DFT results

| Crystal | Symmetry | Case | Method | Remark | Result | lab value |
|---|---|---|---|---|---|---|
| Tl3BS3 | P21/m, #11 | - | r²SCAN+rVV10 | - | theoretical VBM–CBM gap 1.26 eV | - |
| rock-salt CdO | - | - | PET-OMAD-S (machine-learned potential) | - | average volume per atom 13.0 Å^3/atom | volume 12.94 Å³/atom (diffraction) |
| SrZrFe4 | F-43m, #216 | pressurized to 8 GPa | revPBE | - | D(E_F) 1.209 states/eV per atom; spin polarisation near the Fermi level -9.33 %; maximum atom-resolved spin moment 1.892 μB | - |
| SrSn2Pb | P4/mmm, #123 | - | GGA-PBE | - | ΔE_f -0.37 eV/atom | - |
| CsPbI2Br perovskite | P4/mmm | - | revPBE+D3(BJ) | - | ΔE_f -1.41 eV/atom | - |
| PbSeO3 | P21/m | - | HSE | - | average volume per atom 16.4 Å^3/atom | volume 16.00 Å³/atom (diffraction) |
| SmMnCoSiC | Cmc21, #36 | - | r²SCAN | - | G-modulus 80 GPa; tensile modulus 200 GPa | - |
| InBi | P4/nmm, #129 | - | PBE+D4 | doubtful: it includes the strain energy of another functional's geometry | ΔE_f -0.01 eV/atom | - |
| CaMg2Sb2 | P-3m1, #164 | (0001) in-plane biaxial strain of +1% | GGA-PBEsol | - | unit cell dimension a 4.690 angstrom; unit-cell edge length c 7.410 angstrom; density 3.908 g/cm^3; mean nearest-neighbour distance 2.939 angstrom; shortest Mg nearest-neighbour distance 2.863 angstrom; distance from magnesium to the furthest atom in its first coordination sphere 2.908 angstrom | unstrained CaMg2Sb2 (Al2CaSi2 type, P-3m1): density 3.95 g/cm³ (direct density measurement); unstrained CaMg2Sb2 (CaAl2Si2 type, trigonal, P-3m1): a = 4.66, c = 7.58 Å (literature diffraction) |
| EuNi4Au | F-43m, #216 | - | r²SCAN | - | ΔE_f -0.13 eV/atom | - |
| B3 ZnO | - | - | PBEsol on HSE06 bands + SOC | - | μ_n (directional avg., T = 300 K) 311.7 cm² V⁻¹ s⁻¹; electron mobility μ_e in the loading direction at T = 300 K 311.7 cm² V⁻¹ s⁻¹; mean electron mobility transverse to the applied stress at 300 K 311.7 cm² V⁻¹ s⁻¹ | ZnO (wurtzite, P63mc): electron mobility 200 cm²/(V s) (bulk) |
| CsNiSb3 | P63/mmc, #194 | - | r²SCAN+rVV10 | - | density 5.74 g/cm^3; E_compound − E_competing phases 187 meV/atom; cohesive energy (E_coh) 3.01 eV/atom; total density of states (TDOS) at E_F 0.88 per eV per atom | - |
| BiUTe | I4/mmm, #139 | - | r²SCAN+rVV10 | - | density 10.39 g/cm^3; cohesive energy (E_coh) 4.48 eV/atom; total density of states (TDOS) at E_F 0.416 per eV per atom | - |
| Ti2ReTc | Fm-3m, #225 | - | r²SCAN | - | density 10.61 g/cm^3; cohesive energy (E_coh) 6.27 eV/atom; total density of states (TDOS) at E_F 0.71 per eV per atom | - |
| TiNbAl2 | I-4m2 | - | r²SCAN | - | lowest zone-center optical phonon frequency (negative if imaginary) 178.5 1/cm | - |
| ordered SnS0.5Se1.5 | Pm, #6 | 2D form, layer count 1 | PBE+D3(BJ) | - | cleavage energy 0.35 J m-2 | - |